Calculated properties

Calculations on InHf₂N (space group P6₃/mmc) with SevenNet-0 (machine-learned potential) yield a lowest q = 0 optical phonon frequency ν_opt (minus sign if imaginary) of 30.73 1/cm.

Calculations on electrons in Ba2(C3O3N3)(OCN) (space group P-1) with r2SCAN+SOC yield a max. power factor/τ (T = 300 K) of 8.8 ×10¹⁰ W/(m K² s), a max. power factor/τ (T = 600 K) of 13 ×10¹⁰ W/(m K² s) and a max. power factor/τ (T = 900 K) of 14 ×10¹⁰ W/(m K² s).

Calculations on PdMoN₄H₁₂O₄ (space group I4₁/amd) with r2SCAN+rVV10 yield a conduction-band effective mass parallel to the ab plane of 0.93 m0 and an electron effective mass along the c axis of 12 m0.

With r2SCAN+rVV10, we obtain for MgCu₂SiTe₄ (space group Pmn2₁) a mean atomic volume of 26 A^3/atom.

Calculations on Ag₂BaSiTe₄ (space group I222) with r2SCAN+rVV10 yield a stiffness coefficient c44 of 9.5 GPa, a stiffness coefficient c55 of 14.7 GPa and a stiffness coefficient c66 of 20.1 GPa.

Calculations on RuTiSr₄O₈ (space group Cmmm) with r2SCAN shifted to the HSE06 gap yield a long-wavelength index of refraction of 2.13, a high-frequency relative permittivity of 4.54, a 589 nm refractive index of 2.22, a long-wavelength Δn of 0.024, a birefringence at 589 nm of 0.025 and an E_onset (direct absorption, α = 1/μm) of 3.05 eV.

Calculations on trigonal Fe₃B₇O₁₃Cl boracite with r2SCAN+U yield a mean atomic volume of 9 A^3/atom. Experimentally, it has a volume of 9.41 Å³/atom (diffraction).

With r2SCAN+SOC, we obtain for C₇H₄N₄S (space group P2₁/c) a SOC-induced valence-band spin splitting of 0.00 meV, a spin-splitting parameter α of the valence band of 0.00 eV Å, a SOC-induced conduction-band spin splitting of 0.00 meV and a spin-splitting strength α in the conduction band of 0.00 eV Å.

With r2SCAN with HSE06 band edges, we obtain for the O self-interstitial (Oᵢ) in MgCaP₂O₇ (space group P-1) (under the most favorable growth conditions for the defect) a defect formation energy with EF halfway between the VBM and CBM of 1.75 eV.

Calculations on PdNi₃O₆ (space group R3) (at 300 kelvin) with r2SCAN+U yield an a-axis lattice thermal conductivity of a single 100 nm grain of 11 W m⁻¹ K⁻¹, an intragranular κ_lat along the b axis (grain size 100 nm) of 11 W m⁻¹ K⁻¹ and a κL ∥ c (within one 100 nm grain) of 9.8 W m⁻¹ K⁻¹.

Calculations on Mo at an interstitial site (Moᵢ) in cubic CdS (space group F-43m) with DD-RSH-CAM (remark: further charges may be stable) yield a (2+/+) charge transition level above the VBM of 1.77 eV and a (2+/+) charge transition level below the CBM of 0.91 eV.

Calculations on VAsO₄ (space group Pnna) with r²SCAN yield a zz component of the V electric-field-gradient tensor in its principal axis system of -5.94 ×10²¹ V/m², an asymmetry parameter of the electric field gradient at V of 0.81, a magnitude of the V quadrupole coupling constant of 7.47 MHz, a highest zero-field quadrupole resonance frequency of the V nuclei of 1.49 MHz, a zz component of the As electric-field-gradient tensor in its principal axis system of -26.0 ×10²¹ V/m² and an asymmetry parameter of the electric field gradient at As of 0.69.

Calculations on HgCa₃O (space group Pm-3m) (fixed Ca₃ZnO cell) with r²SCAN yield a mean nearest-neighbour distance of 2.601 angstrom and an avg. NN distance at the Hg site (12 neighbors) of 3.396 angstrom.

Calculations on BaPb2S3 (space group Immm) with r2SCANh yield a computed direct band gap of 2.421 eV.

Calculations on AlSiTe (space group R-3m) with r2SCAN's bands fitted to HSE06's (with spin-orbit coupling) yield a bandgap of the input band structure (HSE06 with SOC) of 1.44 eV.

With HSE, we obtain for C24H12Br2F8N6O2 (space group P-1) a computed energy band gap of 3.0 eV.